Simulation summary

## Sr6Nb2O11 [P1]
r²SCANh results
volume: 15.3 Å³ per atom

## HoIr [Pm-3m]
r2SCAN results
volume: 19.4 Å³ per atom
expt.: volume = 19.36 Å³/atom (diffraction)

## SrMg2SbBi [P3m1]
PBEsol+D3(BJ) results
volume: 29.1 Å³ per atom

## K2GeOS2 [Cmc21]
r2SCAN results
volume: 25.8 Å³ per atom

## ScMn2B6 [Immm], spins alternating (010) planes
r2SCAN results
volume: 8.7 Å³ per atom

## Ca2HoUO6 [R3]
r²SCAN+U results
volume: 14.6 Å³ per atom

## FeAl2O4 [Fd-3m]
MS2 results
volume: 9.6 Å³ per atom
expt.: volume = 9.69 Å³/atom (diffraction)

## Li2Mn3Cl8 [Cmce]
r²SCAN+U results
volume: 22.4 Å³ per atom

## In2SnO5 [Cc]
r²SCAN+rVV10 results
volume: 12.8 Å³ per atom

## FeSe2 [C2/m]
HSE06 results
volume: 17.2 Å³ per atom
expt.: FeSe2 (Pnnm): volume = 16.48 Å³/atom (50 K, diffraction)

## Fe6RhIr [P4/mmm]
r2SCAN results
volume: 12.7 Å³ per atom

## InGa2BAs4 [Pm]
r2SCAN results
volume: 21.7 Å³ per atom

## TaMo5 [P2/m], +2% uniaxial strain along [100]
r²SCAN-L results
volume: 16.3 Å³ per atom

## alpha-NaFeO2-type SrHfN2 [R-3m]
SCAN results
volume: 14.1 Å³ per atom

## Sr3Au2Zn3 [Cmcm]
r2SCAN results
volume: 26.7 Å³ per atom

## YSc3Al8 [P3m1]
r2SCAN results
volume: 18.6 Å³ per atom

## CHN5O3 [Cc], -1.6% uniaxial strain along [001]
HSE06+D3 results
volume: 11.3 Å³ per atom
expt.: unstrained CHN5O3 (Cc): volume = 11.22 Å³/atom (173 K, diffraction)

## SiTe [Cmc2_1]
r²SCAN+rVV10 results
volume: 28.7 Å³ per atom

## MnFe4Al3 [P4/mmm], +1% uniaxial strain along [001]
HSE06 results
volume: 14.4 Å³ per atom

## InGa2AlP2N2 [P2], +1% uniaxial strain along [010]
PET-MAD-S 1.6 (machine-learned potential) results
volume: 16.4 Å³ per atom

## In2S3 [Fddd]
r2SCAN results
volume: 23.1 Å³ per atom
expt.: In2S3 (R-3c): volume = 21.83 Å³/atom (diffraction)

## ZnTe [P6_422], at 2 GPa
PBEsol results
volume: 24.3 Å³ per atom
expt.: ZnTe (F-43m) at ambient pressure: volume = 28.22 Å³/atom (diffraction)

## AlS [R3m]
r²SCAN+rVV10 results
volume: 21.8 Å³ per atom

## Al6B [P-3m1]
r2SCAN results
volume: 14.8 Å³ per atom

## Bi4Se3Te3 [R3m], +0.8% uniaxial strain along [11-20]
PET-OMat-S+D3(BJ) (machine-learned potential) results
volume: 30.9 Å³ per atom

## ZnGaGeN3 [C222_1]
r2SCAN results
volume: 11.3 Å³ per atom

## NaTiI4 [P2/m]
r²SCAN+U+rVV10 results
volume: 35.8 Å³ per atom

## Sr2SbSnAs [P21/m]
PET-MAD-S 1.6 (machine-learned potential) results
volume: 34.6 Å³ per atom

## ZrCuAuIn [F-43m]
r2SCAN results
volume: 18.0 Å³ per atom

## Ti2CrIr2NiGa2 [P-4m2]
PET-OMat-S (machine-learned potential) results
volume: 13.9 Å³ per atom

## Ag4InBi [F-43m]
PBEsol results
volume: 20.1 Å³ per atom

## LiZn2GaO4 [Pmn2_1]
r2SCAN results
volume: 11.3 Å³ per atom